First-principles data

At the r²SCAN level, gamma-Nb5Si3 shows an atomic volume of 16.2 A^3/atom. Experimentally, Nb5Si3 (I4/mcm) has a volume of 16.03 Å³/atom (diffraction).

At the r²SCAN level, WMnIr2 [P4/mmm] shows an atomic volume of 14.1 A^3/atom.

At the r²SCAN level, Sr5Pd2Zn5 [C2/m] shows an atomic volume of 27.5 A^3/atom.

At the GGA-PBEsol level, RaSrSe2 [R-3m] shows an atomic volume of 33.9 A^3/atom.

At the r²SCAN level, Sc5Rh [C2/m] shows an atomic volume of 22.1 A^3/atom.

At the PET-OMAD-S (machine-learned potential) level, TaNb4Mo [Cmmm] (under uniaxial strain of -2% in the [100] direction) shows an atomic volume of 17.0 A^3/atom.

At the SCAN+rVV10 level, Sc2NiAs [Amm2] (biaxially strained by -2% in the (001) plane) shows an atomic volume of 17.0 A^3/atom.

According to r2SCAN+rVV10, CsTlBr4 [P212121] has an atomic volume of 36.8 A^3/atom.

According to GGA-PBEsol, ordered Ge0.5Sn0.5O2 [C2] has an atomic volume of 19.1 A^3/atom.

At the GGA-PBEsol level, Al2NP [P3m1] shows an atomic volume of 15.0 A^3/atom.

According to r2SCAN+U+rVV10, Rb2NiCl5 [I4mm] has an atomic volume of 28.4 A^3/atom.

At the PBEsol+D3 level, KAuH2 [R-3m] shows an atomic volume of 19.6 A^3/atom.

At the r²SCAN level, Ti11CrAl6N6 [P31m] shows an atomic volume of 12.9 A^3/atom.

According to r²SCAN, PrZn3WN5 [P21] has an atomic volume of 15.0 A^3/atom.

According to r²SCAN, Cr4SnSe8 [R-3m] has an atomic volume of 23.1 A^3/atom.

According to r2SCAN+rVV10, La5InS4 [I4/m] has an atomic volume of 27.2 A^3/atom.

According to PET-OMat-S (machine-learned potential), MnZrO3 [R3c] has an atomic volume of 12.5 A^3/atom.

According to SCAN, B2 TiRu (under uniaxial strain of +1.5% in the [111] direction) has an atomic volume of 14.2 A^3/atom. Measurements on unstrained TiRu (Pm-3m) find a volume of 14.42 Å³/atom (diffraction).

At the r2SCAN+rVV10 level, CoSeCl [P21/m] shows an atomic volume of 18.9 A^3/atom.

According to r²SCAN, Ta4CoP [P4/mcc] has an atomic volume of 15.4 A^3/atom.

At the r²SCAN level, Ti4TaCo [Cmmm] shows an atomic volume of 16.1 A^3/atom.

According to r2SCAN+U, CuMgP4O12 [C2/c] has an atomic volume of 11.7 A^3/atom.

At the HSE level, Pd4Ag [R-3m] shows an atomic volume of 15.4 A^3/atom.

According to GGA-PBEsol, Li3H2At [I4/mmm] has an atomic volume of 14.6 A^3/atom.